{"compound": "BiO19Ta7", "space_group": "P6_322, No. 182", "method": "r2SCAN + SOC", "spin-orbit-induced spin splitting in the valence band [meV]": 1, "energy separation of the spin-split conduction bands [meV]": 67}
{"compound": "OTe3Zn4", "space_group": "P-43m, No. 215", "method": "MS2", "computed band gap E_g [eV]": 0.00}
{"compound": "Al2Cr2MnMo", "space_group": "P4mm, No. 99", "method": "r2SCAN", "mean Bader effective charge Q_B of Mo [e]": -0.80, "mean Bader effective charge Q_B of Cr [e]": -0.14, "mean Bader effective charge Q_B of Mn [e]": -0.29, "mean Bader effective charge Q_B of Al [e]": 0.69}
{"compound": "Al6In5O18Sc", "space_group": "Cm, No. 8", "method": "r2SCAN", "magnetic moment [μ_B/atom]": 0.00}
{"compound": "BiHfO6Sb", "space_group": "P-31c, No. 163", "method": "r2SCAN", "energy above hull (E_hull) [meV atom⁻¹]": 78, "atomization energy per atom [eV atom⁻¹]": 5.34, "volumetric mass density [g/cm^3]": 8.07, "SOC-corrected formation energy [eV atom⁻¹]": -2.133}
{"compound": "Nb3Ta2W3", "space_group": "Immm, No. 71", "method": "r2SCAN+SOC", "atomic volume [Å³/atom]": 17.1}
{"compound": "MgH2P2O6·4H2O", "space_group": "P-1, No. 2", "method": "r2SCAN+rVV10", "remark": "without LO-TO splitting", "highest phonon wavenumber at q = 0 (without LO–TO splitting) [cm-1]": 3633}
{"compound": "Co2Ge2La", "space_group": "I4/mmm, No. 139", "method": "rev-vdW-DF2", "atomic volume [Å³/atom]": 17.3}
{"compound": "BaMg8Al4", "space_group": "I4/mmm", "method": "r2SCAN", "5d-projected local density of states at the Fermi level per eV per barium atom": 0.60, "3p-projected local density of states at the Fermi level per eV per aluminum atom": 0.41}
{"compound": "CsO6Pa2", "space_group": "Fd-3m, No. 227", "method": "r2SCAN", "magnetic moment [μ_B/atom]": 0.11}
{"compound": "Ag2Mg3Rh", "space_group": "P4/mmm, No. 123", "method": "r2SCAN", "atomic volume [Å³/atom]": 16.9}
{"compound": "FO4PZr", "space_group": "C2/c, No. 15", "system": "free carriers (electrons)", "method": "r2SCAN + SOC", "S (600 K, doping 1e+18 cm⁻³) [μV/K]": -743, "S (600 K, doping 1e+19 cm⁻³) [μV/K]": -545, "S (600 K, doping 1e+20 cm⁻³) [μV/K]": -347, "S (600 K, doping 1e+21 cm⁻³) [μV/K]": -156}
{"compound": "W72Ti28 glass", "method": "r2SCAN", "remark": "a learned potential made the glass; some cells are partly ordered; this method failed its lab check", "thermal conductivity at 300 K [W/m·K]": 5.58, "charge-carrier thermal conductivity at 300 K [W/m·K]": 5.09, "κ_lat at T = 300 K [W/m·K]": 0.50}
{"compound": "Co2La3Si3", "space_group": "P2_1/m, No. 11", "method": "r2SCAN", "shortest Co–Si bond length [Å]": 2.30, "shortest La–Co bond length [Å]": 2.89, "shortest La–Si bond length [Å]": 2.95}
{"compound": "AgAu2CaIn3Y2", "space_group": "Ima2, No. 46", "method": "PET-MAD-S 1.6 (machine-learned potential)", "formation enthalpy [eV atom⁻¹]": -0.74}
{"compound": "Ge2N2O", "space_group": "Cmc2_1, No. 36", "system": "-1.5% uniaxial strain along [100]", "method": "PET-MAD-S 1.6 (machine-learned potential)", "strain energy [meV atom⁻¹]": 1.592, "axial stress under uniaxial loading (tensile positive) [GPa]": -2.466}
{"compound": "Ag2Au3In", "space_group": "C2, No. 5", "method": "mBEEF", "density of states within about 0.2 eV of the Fermi energy [states/eV per atom]": 0.310}
{"compound": "CoIrRuW", "space_group": "Pmmm, No. 47", "method": "r2SCAN", "per-atom electron population of the occupied Ir(5d) states": 7.9, "centroid of the occupied Ir 5d PDOS (E_F = 0) [eV]": -3.88}
{"compound": "NbS4W", "space_group": "Amm2, No. 38", "method": "BEEF-vdW", "formation enthalpy [eV atom⁻¹]": -0.95}
{"compound": "pyrochlore terbium stannate", "system": "at 300 K", "method": "r2SCAN", "cubic anharmonicity of the forces at classical thermal amplitudes as a percentage of the harmonic term": 14, "percentage contribution of four-phonon processes to the scattering of heat-carrying phonons": 13, "coherences' conductivity κ_C as a percentage of total lattice thermal conductivity": 13}
{"compound": "Pd6YZr", "space_group": "Fm-3m, No. 225", "method": "r2SCAN", "formation enthalpy [eV atom⁻¹]": -0.88}
{"compound": "BaLa2S4", "space_group": "Pnma, No. 62", "method": "HSE06", "electronic contribution to the dielectric constant": 5.41, "optical refractive index": 2.33, "birefringence Δn": 0.016, "reflectance R (hν < E_g)": 0.159, "electronic polarizability [Å³ per formula unit]": 27.6}
{"compound": "Hf2NSi", "space_group": "P6_3/mmc, No. 194", "method": "PBEsol", "minimum optical phonon frequency ω_min at the Γ point (imaginary modes negative) [cm-1]": 68.62}
{"compound": "BaCo2Si2", "space_group": "I4/mmm, No. 139", "method": "r2SCAN", "wavelength of the reflectance dip [nm]": 520, "R_min at the reflectivity dip [%]": 36}
{"compound": "HfPtS4", "space_group": "P-3m1", "system": "+2% biaxial strain in the (0001) plane, other dimensions held", "method": "optB88-vdW", "minimum optical phonon frequency ω_min at the Γ point (imaginary modes negative) [cm-1]": 27.51}
{"compound": "CoGe2Se6", "space_group": "C2/m", "method": "r2SCAN+rVV10", "formation enthalpy [eV atom⁻¹]": -0.23}
{"compound": "AgI3Li2", "space_group": "C2/m, No. 12", "method": "r2SCAN+rVV10", "formation enthalpy [eV atom⁻¹]": -0.98}
{"compound": "KLiSe", "space_group": "P-6m2, No. 187", "method": "PBEsol", "minimum optical phonon frequency ω_min at the Γ point (imaginary modes negative) [cm-1]": 105.8, "orientationally averaged electronic relative permittivity ε_r,∞": 3.980, "mean long-wavelength refractive index": 1.995, "birefringence (n_e − n_o)": -0.009}
{"compound": "FeSb2 (iron diantimonide)", "space_group": "Pnnm, No. 58", "method": "PBEsol", "remark": "without LO-TO splitting", "highest phonon wavenumber at q = 0 (without LO–TO splitting) [cm-1]": 291, "measured": "highest zone-centre phonon 269.1 cm⁻¹ (orthorhombic Pnnm, single crystal, 295 K, infrared reflectance)"}
{"compound": "Ba3CoO6Sc", "space_group": "R-3c, No. 167", "system": "at 300 K", "method": "r2SCAN+U", "lattice thermal conductivity along the a axis within a single 100 nm grain [W/m·K]": 3.0, "intragranular κ_lat along the b axis (grain size 100 nm) [W/m·K]": 3.0, "phonon thermal conductivity in the c direction inside one 100 nm grain [W/m·K]": 9.6}
{"compound": "Cu6SiZn2", "space_group": "C2/m, No. 12", "method": "r2SCAN", "Drude plasma energy ħΩ_p [eV]": 7.56, "Fermi-surface rms average of v_F [×10⁵ m/s]": 10.1, "λ × ρ_0 [×10⁻¹⁶ Ω m²]": 9.05, "lowest Drude plasma frequency [eV]": 6.67, "largest principal plasma frequency [eV]": 8.15, "ρλ product along the best axis [×10⁻¹⁶ Ω m²]": 7.93}
{"compound": "B4Ho2NiO10", "space_group": "P2_1/c, No. 14", "method": "r2SCAN+U", "phonon free energy F_ph(50 K) [meV atom⁻¹]": 103, "phonon free energy F_ph(100 K) [meV atom⁻¹]": 102, "phonon free energy F_ph(200 K) [meV atom⁻¹]": 98, "phonon free energy F_ph(298 K) [meV atom⁻¹]": 88, "phonon free energy F_ph(600 K) [meV atom⁻¹]": 29, "phonon free energy F_ph(1000 K) [meV atom⁻¹]": -99}